First-principles data

PBE0@PBE predicts that NaBiF6 (R-3) has a theoretical minimum vertical band gap of 6.089 eV.
HSEsol predicts that titanium trisulfide (Cmcm) (+0.75% biaxial strain in the (010) plane) has a theoretical minimum vertical band gap of 0.967 eV. In the lab, unstrained TiS3 (P21/m) shows a band gap of 1.3 eV.
HSE06 predicts that Na4TeO5 (I4) (-0.5% biaxial strain in the (110) plane) has a theoretical minimum vertical band gap of 3.838 eV, a strain energy per atom of 0.208 meV per atom and an avg. in-plane stress (+ = tension) of -0.524 GPa.
LDA gives BaMg8As6 (R-3) a theoretical minimum vertical band gap of 1.001 eV.
HSE03 gives chalcopyrite BeGeN2 (+0.8% biaxial strain in the (001) plane) a theoretical minimum vertical band gap of 4.228 eV. In experiments on unstrained BeGeN2 (Pmc21), the band gap is 4.9 eV (powder, diffuse reflectance).
DD-RSH-CAM gives 8H-SiC (P63mc) (at 5 GPa) a theoretical minimum vertical band gap of 4.124 eV. When SiC (3C, F-43m) at ambient pressure is measured, the smallest direct gap is 5.8 eV (X5v-X1c critical point transition, assigned with band calculation, reflectivity).
HSE06+D3 gives WCl3Br (C2/m) (at 1 GPa) a theoretical minimum vertical band gap of 1.337 eV.
evGW0@r2SCAN predicts that BaSbSe2F (P2_1/c) has a theoretical minimum vertical band gap of 2.579 eV.
DSH+SOC predicts that CuC2NH2Br (P-1) (+1.2% biaxial strain in the (010) plane) has a theoretical minimum vertical band gap of 3.891 eV.
r2SCAN+D3(BJ)+SOC predicts that CBrN (R3m) has a theoretical minimum vertical band gap of 5.682 eV.
GW (G₀W₀@r2SCAN) predicts that CaNiO3 (calcium nickel oxide) (P6_3mc) has a theoretical minimum vertical band gap of 3.272 eV.
WC gives K2NiF4-type Ca2SiO4 (I4/mmm) (+2.4% uniaxial strain along [110]) a theoretical minimum vertical band gap of 5.037 eV.
HSE06 gives Lu2C2N4O (C2/c) (-1% biaxial strain in the (001) plane) a theoretical minimum vertical band gap of 5.142 eV, a strain energy per atom of 1.903 meV per atom and an avg. in-plane stress (+ = tension) of -2.435 GPa.
HSE06 gives MgZn3S4 (magnesium zinc sulfide) (C2/m) a theoretical minimum vertical band gap of 1.622 eV. Experimentally, Zn0.75Mg0.25S (alloy, P63mc) has a band gap of 3.95 eV (film, 300 K, optical transmission).
DD-RSH-CAM gives C7H7BrN2S (P-1) (at 1 GPa) a theoretical minimum vertical band gap of 5.836 eV.
HSE06 gives cadmium tin phosphide (I-42d) (on the lattice of ZnSnP2) a theoretical minimum vertical band gap of 1.872 eV. In experiments on unstrained CdSnP2 (I-42d), the band gap is 1.17 eV.
mBEEF gives SnGeSeTe (R3m) (+1% biaxial strain in the (10-10) plane) a theoretical minimum vertical band gap of 0.510 eV.
rMS-RPBEl gives Sr2Ca2Pb2P2BiSb (Cm) a theoretical minimum vertical band gap of 0.449 eV.
DD-r2SCANH+SOC predicts that CsLi2F3 (cesium lithium fluoride) (Immm) (on the lattice of RbLi2F3) has a theoretical minimum vertical band gap of 12.09 eV.
HSE12s gives a (11-20) slab of WTiSi2C4 (P3m1) (6.3 Å film) a theoretical minimum vertical band gap of 0.519 eV.
MN12-SX gives Al3PAs2 (Imm2) (at 4 GPa) a theoretical minimum vertical band gap of 2.300 eV.
HSE06 predicts that BaSeP2O8 (C2/m) has a theoretical minimum vertical band gap of 4.550 eV.
HSE06 predicts that Mg3Nb6O11 (magnesium niobium oxide) (P-3m1) has a theoretical minimum vertical band gap of 1.746 eV.
HSEsol predicts that Tl3TeBr (C2/m) (+3% biaxial strain in the (100) plane, other dimensions held) has a theoretical minimum vertical band gap of 1.112 eV.